Cs3VSe4 (No. 217)
functional: r2SCAN+rVV10
magnetic moment: 0.00 μB per atom

Ni3Sn4(001) surface (No. 12), d_slab = 10.0 Å
functional: DFT-PBEsol
mean distance to the nearest neighbour: 2.537 Å
distance between the film's outermost nuclei: 8.124 Å
shortest distance between two atoms: 2.465 Å

BN (F-43m)
functional: DFT-PBEsol
mean electronic relative permittivity: 4.565
long-wavelength refractive index (mean over directions): 2.137
birefringence (extraordinary less ordinary index): 0.000
experiment: electronic permittivity = 4.5 (zincblende), refractive index = 2.117 (zincblende, visible range); BN (hexagonal layered (hBN), P63/mmc): size of the birefringence = 0.9 (single crystal, at 250 nm, optically negative, imaging spectroscopic ellipsometry)

SmNiO2(OH) (Pmc21)
functional: r2SCAN+U
remark: 4f moments left out
magnetic moment: 0.00 μB per atom

TaI2Br2 (No. 71)
functional: optB86b-vdW
density: 6.09 g/cm³
energy above competing phases: -12 meV/atom

trichromium dicarbide (Cr3C2) (No. 63)
functional: DFT-PBEsol
magnetic moment: 0.00 μB per atom

550 °C-annealed GaP with a GaAs content of 30% and beryllium doping of 10^19.6 cm⁻³ (growth conditions: 900 °C, anion share 0.75, 10^−1 bar hydrogen)
functional: VASP (PBEsol)
log10 of the holes per cm³: 19.60
acceptor level: 0.0335 eV
log10 of the compensating charge per cm³: 15.72
supersaturation: -0.332 eV

AgFe2GaTe4 (No. 121)
functional: r2SCAN+rVV10
largest atomic moment: 3.27 μB
magnetisation: 0.00 T

Na2LiI3 (No. 36)
functional: r2SCAN+rVV10
formation energy: -1.37 eV per atom

Hg3SiF6 (No. 10)
functional: r2SCAN+rVV10
volume: 16.8 Å³ per atom

AgFeF3 (No. 65)
functional: r2SCAN+U
formation energy: -1.93 eV per atom

GaAl3N4 (No. 156)
functional: PET-OMat-S (machine-learned potential)
volume: 10.9 Å³ per atom

BaB2O4 (C2/c)
functional: r2SCAN+rVV10
calculated band gap: 5.20 eV
experiment: BaB2O4 (R3c): band gap = 6.2 eV (direct)

TlCu3Te3 (No. 176)
functional: r2SCAN+rVV10
formation energy: -0.06 eV per atom

Si: silicon with 2 C, 1 N and 1 H added, and 1 Si removed, structure d12921
functional: DFT-r2SCAN
energy from the start: -0.69 eV

Tl2Ga2SeTe2S (No. 6)
functional: DFT-PBEsol
density: 7.033 g/cm³
mean distance to the nearest neighbour: 2.651 Å
lattice constant a: 8.109 Å
lattice constant b: 6.520 Å
lattice constant c: 8.170 Å
β of the conventional cell: 91.28 °

Ta3NbC4 (No. 123)
functional: DFT-PBE
density of states within about 0.2 eV of the Fermi level: 0.316 states/eV per atom

KTl2AlF6 (No. 225)
functional: DFT-HSE06
calculated least direct gap: 5.89 eV
density: 5.81 g/cm³
energy above competing phases: -4 meV/atom

Li9Al4 (No. 12)
functional: r2SCAN+rVV10
calculated band gap: 0.00 eV

KOs2O5F (No. 109)
functional: r2SCAN+rVV10
largest atomic moment: 0.92 μB
magnetisation: 0.00 T
lead of parallel spins over the best other order: -131 meV per magnetic atom

LiV3O2N2 (No. 194)
functional: DFT-HSE06
calculated band gap: 0.00 eV

CdP2 (Pna21)
functional: DFT-r2SCAN
density: 4.13 g/cm³
energy above competing phases: -45 meV/atom
cohesive energy: 2.82 eV/atom
experiment: density = 4.19 g/cm³ (α, single crystal, directly measured density)

copper difluoride (CuF2) (No. 14)
functional: DFT-r2SCAN
volume: 11.6 Å³ per atom

YbHf2O4S (No. 63)
functional: DFT-r2SCAN
density: 9.48 g/cm³
energy above competing phases: 88 meV/atom
cohesive energy: 7.01 eV/atom

barium hexafluorohafnate (BaHfF6) (No. 148)
functional: r2SCAN, of the electrons alone, at long wavelengths
refractive index: 1.544
birefringence: 0.035

Ca5Ti3F16 (No. 166)
functional: DFT-r2SCAN
density: 3.57 g/cm³
energy above competing phases: 32 meV/atom

Ba2HgPb (No. 225)
functional: r2SCAN+rVV10
volume: 37.2 Å³ per atom

SrSn2Sb2 (No. 164)
functional: PET-MAD-S 1.6 (machine-learned potential)
elastic constant C11: 45.87 GPa
elastic constant C12: 52.95 GPa
elastic constant C13: 17.67 GPa
elastic constant C33: 55.00 GPa
elastic constant C44: 14.95 GPa

TiMo2 (No. 139)
functional: DFT-PBEsol
lowest optical phonon at the zone centre (negative if imaginary): 222.9 cm⁻¹
resistivity from phonons at 300 K (in the basal plane): 6.822 μΩ cm
resistivity from phonons at 300 K (along c): 15.73 μΩ cm
electron-phonon coupling constant λ: 0.317
electrons' mean free path at 300 K: 9.695 nm

germanium(II) sulfide (GeS) (No. 1), (010) surface
functional: HSE06, with the vacuum from r2SCAN+rVV10
surface ionisation energy by HSE06: 5.47 eV
surface electron affinity by HSE06 at the most stable face: 3.97 eV
experiment: GeS (Pnma): surface electron affinity = 4.11 eV (photoemission ionisation energy minus band gap); GeS (orthorhombic (GeS-type, Pnma)): surface ionisation energy = 5.7 eV (photoemission)

ThRu3C (Pm-3m)
functional: DFT-r2SCAN
lowest plasma frequency of any direction: 4.75 eV
highest plasma frequency of any direction: 4.75 eV
root-mean-square Fermi velocity: 5.83 10⁵ m/s
resistivity times mean free path: 13.5 10⁻¹⁶ Ω m²
resistivity times mean free path, along the best axis: 13.5 10⁻¹⁶ Ω m²
resistivity times mean free path, along the worst axis: 13.5 10⁻¹⁶ Ω m²

TcSi (No. 198)
functional: PET-OMAD-S (machine-learned potential)
remark: without LO-TO splitting
highest zone-center phonon: 444 cm⁻¹